Simulation summary

Task: estimate the SevenNet-l3i5 (machine-learned potential) result for IrO₂ (iridium oxide) (P4₂/mnm) (+1.6% equibiaxial strain in (001)).
Answer: volume 11.2 Å³ per atom
When unstrained IrO2 (P42/mnm) is measured, the volume is 10.68 Å³/atom (diffraction).

Q: What does r²SCAN give for CaY4As4 (I4/mmm)?
A: The volume is 27.2 Å³ per atom.